First-principles data

When C4H7BrClNS2 (space group Cc) is calculated with HSE06+D3, the calculated smallest direct gap is 3.580 eV. We ran r2SCAN on B2 Er3 Ni7 (space group P63/mmc) and found that its states at the Fermi level is 0.46 per eV per atom. We ran r2SCAN on Ga1 Pd6 Zr1 (space group Amm2) (ε_biax = +1% in the (001) plane) and found that its density of states within about 0.4 eV of the Fermi level is 0.407 states/eV per atom, its energy relative to the unstrained cell is 2.662 meV/atom and its mean in-plane stress, positive in tension is 2.764 GPa. We ran PBEsol on Cu2 Ti1 (space group P6/mmm) and found that its resistivity times mean free path, ρλ (mean over directions) is 8.534 10⁻¹⁶ Ω m², its resistivity times mean free path, ρλ (in the basal plane) is 10.49 10⁻¹⁶ Ω m², its resistivity times mean free path, ρλ (along c) is 6.216 10⁻¹⁶ Ω m², its Poisson's ratio (Hill average) is 0.315, its longitudinal speed of sound in a polycrystal is 5.638 km/s and its transverse speed of sound in a polycrystal is 2.933 km/s. We ran r2SCAN on Au6 Ba1 Ge2 (space group P4/mmm) and found that its mean Bader basin volume (Ba) is 25.0 Å³, its mean Bader basin volume (Au) is 20.5 Å³ and its mean Bader basin volume (Ge) is 18.7 Å³. When Mg2 Pd3 Zr3 (space group P63/mcm) is calculated with r2SCAN, the nearest neighbours (Mg–Mg) is 2.74 Å and the nearest neighbours (Zr–Pd) is 2.76 Å. We ran r2SCAN + SOC on Cu2CdGeTeS3 (space group Cm) (remark: The undoped crystal's own electrons and holes change the coefficient by 10 μV/K or more up to 10¹⁸ per cm³ at 600 K and up to 10¹⁹ at 900 K, and the second set's often at heavier doping and lower temperature too. Those values, of which some even have their sign reversed, hang on the gap, and on giving electrons and holes the same relaxation time. r2SCAN usually makes a gap too narrow. HSE06 gives these bands a gap of 1.17 eV) and found that its undoped Seebeck coefficient (third, 300 K) is -805 μV/K, its undoped Seebeck coefficient (third, 600 K) is -397 μV/K and its undoped Seebeck coefficient (third, 900 K) is -268 μV/K. We ran r2SCAN on H1 Pt1 Th1 (space group P21/m) and found that its interband ε2 (0.5 eV) is 35, its interband ε2 (0.75 eV) is 18, its interband ε2 (1 eV) is 12, its interband ε2 (1.25 eV) is 12, its interband ε2 (1.5 eV) is 14 and its interband ε2 (2 eV) is 14. When O2 Sm2 Te1 (space group I4/mmm) is calculated with r2SCAN, the highest phonon frequency is 575 cm-1, the highest longitudinal phonon frequency at gamma is 546 cm-1, the mean phonon frequency is 239 cm-1, the Debye temperature of the mean phonon frequency is 458 K, the widest phonon gap is 122 cm-1 and the zero point energy is 44.4 meV/atom. We ran r2SCAN on Co2 Sc3 Si4 (space group C2/m) and found that its mean Bader charge (Sc) is 1.54 e, its mean Bader charge (Co) is -0.85 e and its mean Bader charge (Si) is -0.73 e. We ran r2SCAN with the coupling to phonons on Hf1 W7 (space group P4/mmm) and found that its Sommerfeld coefficient γ in r2SCAN is 8.52 mJ/(mol K²). We ran r2SCAN+rVV10 on Sb1 Se3 Tl3 (space group P213) and found that its bulk modulus is 24 GPa. When Mn1 Nb1 Si2 Y2 (space group P-4m2) is calculated with r2SCAN + SOC, the orbital moments (spins along c, Nb) is -0.017 μB and the orbital moments (spins along a, Nb) is -0.006 μB. We ran PET-OMat-S (machine-learned potential) on Nb1 O4 Yb1 (space group I41/amd) (remark: without LO-TO splitting) and found that its highest zone-center phonon is 889 cm-1. We ran r2SCAN with HSE06 band edges on As on S's site in Cu3AsS4 (space group I-42m) (in the growth that favours it most) (remark: further charges may be stable) and found that its formation energy with Fermi level at valence band top (charge +1) is 2.36 eV and its formation energy with Fermi level at valence band top (charge 0) is 1.71 eV. When an aluminum vacancy in α-AgAlO2 is calculated with r2SCAN with HSE06 band edges (remark: further charges may be stable), the transition level above valence band (-2/-3) is 1.38 eV and the transition level below conduction band (-2/-3) is 1.42 eV. We ran r2SCAN on Au1 Ba2 O6 Sc1 (space group R-3m) and found that its field gradient Vzz (Sc) is -0.138 ×10²¹ V/m², its field gradient's asymmetry (Sc) is 0.00, its quadrupole coupling size (Sc) is 0.736 MHz and its highest NQR line (Sc) is 0.158 MHz. We ran HSE06 on Cd2 Ge2 P1 Sb3 (space group C2) and found that its calculated band gap is 0.4 eV. When CsCl-type IrAl is calculated with r2SCAN, the formation energy is -1.0 eV/atom. Experiment gives IrAl (Pm-3m) a formation enthalpy of -185 kJ/mol (by direct synthesis calorimetry). We ran GFN1-xTB (tight binding) on Si9 Sn1 (space group I-4) and found that its elastic constant C13 is 65.09 GPa, its elastic constant C33 is 128.8 GPa, its elastic constant C44 is 53.99 GPa, its Poisson's ratio (Hill average) is 0.284, its Vickers hardness (empirical estimate) is 6.560 GPa and its longitudinal speed of sound in a polycrystal is 7.275 km/s. We ran r2SCAN+U on MgFeGaO4 (space group Imma) and found that its hole mass (along a) is 0.69 m_e and its hole mass (along b) is 27 m_e. When Bi4 Te7 V1 (space group P-3m1) is calculated with r2SCAN+rVV10, the rms displacement at 298 K (Bi, c) is 0.133 Å, the rms displacement at 298 K (Bi, perpendicular to c) is 0.113 Å, the rms displacement at 298 K (V, c) is 0.113 Å, the rms displacement at 298 K (V, perpendicular to c) is 0.092 Å, the rms displacement at 298 K (Te, c) is 0.116 Å and the rms displacement at 298 K (Te, perpendicular to c) is 0.103 Å. We ran r2SCAN+rVV10 with HSE06 band edges on orthorhombic RuGa2(001)/rhombohedral KPrTe2(0001) (remark: 4f levels left out) and found that its valence offset (film less substrate) is 0.03 eV and its conduction offset (film less substrate) is -0.99 eV. We ran r2SCAN on Ba1 Be1 Ca7 Mn15 P16 (space group Cm) and found that its bulk modulus is 64 GPa. When Ag1 Ba2 Sn1 (space group Fm-3m) is calculated with r2SCAN (remark: metallic, and in good metals electrons carry most of the heat), the bulk over shear modulus is 2.92, the longitudinal sound speed is 2.69 km/s, the transverse sound speed is 1.30 km/s, the mean sound speed is 1.46 km/s, the Debye temperature is 131 K and the minimum lattice thermal conductivity is 0.27 W/(m K). When KIBr (space group C2/m) is calculated with r2SCAN+rVV10, the cohesive energy is 2.58 eV/atom, the density is 3.42 g/cm³ and the formation energy with spin-orbit coupling is -1.291 eV/atom. We ran PBEsol on BaTiRuO6 (space group P312) and found that its magnetic moment is 0.2 μB/atom. When In2PAs (space group P4/mmm) is calculated with GFN1-xTB (tight binding), the lowest optical phonon at the zone centre (negative if imaginary) is 11.30 cm⁻¹. When Mg1 Na2 S4 Th1 (space group P2/m) is calculated with r2SCAN + SOC, the valence spin splitting is 0.00 meV, the valence spin splitting coefficient α is 0.00 eV Å, the conduction spin splitting is 0.00 meV and the conduction spin splitting coefficient α is 0.00 eV Å. We ran r2SCAN on Cs1 Sc1 Te2 (space group I-42d) and found that its magnetic moment is 0.0 μB/atom. When Ag2 Ba1 Mg1 O8 V2 (10-10) (space group P-3) (outermost layer AgO (out of AgVO2), subsurface VO (out of AgVO2) and O, from the bulk band edges) is calculated with HSE06, the surface electron affinity is 2.9 eV. When C1 Cs1 F1 O3 Pb1 (space group P-6m2) is calculated with r2SCAN, the mean Bader basin volume (Cs) is 33.0 Å³, the mean Bader basin volume (Pb) is 21.5 Å³, the mean Bader basin volume (C) is 3.5 Å³, the mean Bader basin volume (O) is 15.6 Å³ and the mean Bader basin volume (F) is 17.6 Å³.